Q: What does r2SCAN give for Ga₂Si₂O₇ (P-1, #2)?
A: The net magnetic moment is 0.00 μB per atom.

Q: What does PBE give for Pb2HgCrO6 (P-1)?
A: The volume is 18.7 Å³ per atom.
Measurements on it find a volume of 16.56 Å³/atom (293 K, diffraction).